Simulation summary

Task: estimate the DD-RSH-CAM result for K_Ba in rhombohedral Ba2LaSbO6 in R-3, no. 148 (remark: further charges may be stable).
Answer: transition level above valence band (+1/-1) 1.66 eV and transition level below conduction band (+1/-1) 5.58 eV

Task: estimate the PBEsol result for the (110) face of tetragonal Hf3Se in I-4, no. 82 (thickness t = 15.3 Å).
Answer: work function 3.4 eV

Task: estimate the r2SCAN result for monoclinic Ac2HgIO8 in C2/m, no. 12.
Answer: formation energy -1.8 eV per atom

Task: estimate the PBEsol result for Ti3VSi2 in Cmmm.
Answer: calculated band gap 0.0 eV

Q: What does PBEsol give for V_Ga (q = 0) in cubic WMn2Ga in Fm-3m, no. 225 (32-atom host supercell)?
A: The density of states within about 0.4 eV of the Fermi level is 0.752 states/eV per atom, the spin polarisation near the Fermi level is -58.36 %, the net spin moment of the cell is 10.55 μB and the largest spin moment on one atom is 1.226 μB.

Q: What does r2SCAN give for perovskite CaCoH3?
A: The energy above hull is 5 meV/atom, the cohesive energy is 3.28 eV/atom and the density is 3.87 g/cm³.

Q: What does r2SCAN give for orthorhombic Mg2Zn5 in Ibam, no. 72?
A: The field gradient Vzz (Mg) is 0.92 ×10²¹ V/m², the field gradient's asymmetry (Mg) is 0.98, the quadrupole coupling size (Mg) is 4.41 MHz and the highest NQR line (Mg) is 1.17 MHz.

Q: What does HSE06 + SOC give for the GaAs1−xPx (x = 0.3125)/GaAs heterojunction, strained to GaAs (110)?
A: The electron barrier from the first layer into the second is -0.101 eV, the hole barrier from the first layer into the second is -0.0992 eV, the calculated first layer's gap is 1.50 eV and the calculated second layer's gap is 1.30 eV.

Q: What does r2SCAN+U+rVV10 give for triclinic RbFe2AuCl8 in P-1, no. 2?
A: The electron mass (at 4° from [110]) is 14 m_e and the electron mass (at 3° from [1−10]) is 50 m_e.

Q: What does r2SCAN give for tetragonal Sc5Co2Cu in I4/mcm, no. 140?
A: The magnetisation is 0.034 T and the spin polarisation at Fermi level is -5 %.

Task: estimate the r2SCAN result for trigonal Ga2Al2N3As in P3m1, no. 156 (+1% biaxial strain parallel to (0001)).
Answer: volume 13 Å³ per atom

Task: estimate the r2SCAN result for rhombohedral Ni3AgZn4 in R-3m, no. 166.
Answer: field gradient Vzz (Ag) 0.68 ×10²¹ V/m² and field gradient's asymmetry (Ag) 0.00

Q: What does HSE06 give for W3Zn2CdAl6 in Fmmm?
A: The formation energy is 0.0 eV per atom.

Q: What does PBEsol give for orthorhombic Mn4Pt2CuAg in C222, no. 21 ((001) biaxial strain, ε∥ = +3%, ε⊥ = 0)?
A: The density of states within about 0.2 eV of the Fermi level is 0.429 states/eV per atom, the spin polarisation near the Fermi level is -4.46 %, the largest spin moment on one atom is 3.629 μB, the energy relative to the unstrained cell is 26.88 meV/atom and the mean in-plane stress, positive in tension is 9.652 GPa.

Task: estimate the r2SCAN result for rhombohedral Eu3Zn2Sb3O14 in R-3m, no. 166.
Answer: magnetisation 0.76 T

Q: What does r2SCAN give for trigonal EuGaTeO6 in P312, no. 149?
A: The site moments (Eu) is 5.98 μB.

Q: What does r2SCAN+rVV10 give for Na2TlSnBr6 in R3?
A: The electron density of states mass is 7.2 m_e, the effective density of conduction states at 300 K is 4.8e+20 per cm³, the distance to the next conduction band of its spin is 2.93 eV, the hole mass is 3.2 m_e, the hole density of states mass is 2.5 m_e and the effective density of valence states at 300 K is 1e+20 per cm³.

Task: estimate the r2SCAN result for orthorhombic RbBaPdF6 in Imma, no. 74.
Answer: distance to the next valence band of its spin 0.70 eV

Q: What does SCAN give for rhombohedral Mg2HfGeO6 in R3, no. 146 (+2.4% [0001] uniaxial strain)?
A: The hole mass (harmonic mean over directions) is 1.543 m_e.

Task: estimate the r2SCAN+rVV10 result for amorphous S0.44Ge0.22Se0.21Sb0.13 (remark: a learned potential made the glass).
Answer: density 3.57 g/cm³

Task: estimate the r2SCAN result for monoclinic Nb5Ru6Ga in C2/m, no. 12.
Answer: reflectance (450 nm) 59 %, reflectance (550 nm) 58 %, reflectance (633 nm) 58 % and reflectance (650 nm) 58 %

Task: estimate the r2SCAN result for tetragonal BaMgGa3 in I-4m2, no. 119.
Answer: mean Bader basin volume (Ba) 27.2 Å³, mean Bader basin volume (Mg) 8.1 Å³ and mean Bader basin volume (Ga) 27.7 Å³

Q: What does r2SCAN give for the (111) face of tetragonal YHfZr4GeNbO16 in P-42m, no. 111?
A: The surface energy is 1.5 J/m².

Q: What does r2SCAN give for cubic Pu3Pb in Pm-3m, no. 221?
A: The unscreened plasma energy of free electrons is 2.40 eV, the lowest plasmon is 11.65 eV, the sunlight absorbed by an opaque piece is 44 %, the daylight through a 10 nm film is 18 % and the mean interband ε2 from 800 to 2500 nm is 31.

Task: estimate the HSE06 result for orthorhombic ordered EuS0.25Se0.5Te0.25 in Cmmm, no. 65.
Answer: magnetic moment 3.5 μB per atom

Q: What does r2SCAN give for Ra3In2O5Cl2 in I4/mmm?
A: The volume is 20 Å³ per atom.

Q: What does r2SCAN shifted to the HSE06 gap give for monoclinic BaPbO2 in P21/c, no. 14?
A: The onset of direct absorption at 1 per μm is 3.09 eV, the calculated onset above band gap is 0.22 eV, the onset of direct absorption at 10 per μm is 3.54 eV, the direct absorption at 589 nm is 0.00 per μm and the efficiency of an ideal solar cell 0.5 μm thick by direct absorption is 3.4 %.

Task: estimate the HSE06 result for vacancy-ordered double perovskite Cs2TeCl6 in Fm-3m, no. 225.
Answer: calculated band gap 3.3 eV
Experiment gives it an optical gap of 2.51 eV (powder, optical absorption edge).

Q: What does r2SCAN + SOC give for trigonal Sr3Mg2Cu2Sb4 in P-3m1, no. 164 (remark: The undoped crystal's own electrons and holes change the coefficient by 10 μV/K or more up to 10¹⁸ per cm³ at 600 K and up to 10¹⁹ at 900 K, and the second set's often at heavier doping and lower temperature too. Those values hang on the gap, and on giving electrons and holes the same relaxation time. r2SCAN usually makes a gap too narrow. HSE06 gives these bands a gap of 0.60 eV)?
A: The undoped Seebeck coefficient (300 K) is 255 μV/K, the undoped Seebeck coefficient (600 K) is 105 μV/K and the undoped Seebeck coefficient (900 K) is 61 μV/K.

Task: estimate the r2SCAN result for tetragonal La2Ti2O5S2 in I4/mmm, no. 139.
Answer: gap slope with pressure 7.4 meV/GPa, calculated gap slope with log volume -0.90 eV, calculated least direct gap slope with log volume -0.90 eV and hydrostatic bulk modulus 122 GPa

Task: estimate the r2SCAN result for tetragonal TaNb4Zn in P4/mmm, no. 123.
Answer: interband ε2 (3 eV) 18 and interband ε2 (5 eV) 15

Task: estimate the PET-OMat-S (machine-learned potential) result for tetragonal Co2HfSi2 in I4/mmm, no. 139 (-1% biaxial strain parallel to (110)).
Answer: lowest optical phonon at the zone centre (negative if imaginary) 130.8 cm⁻¹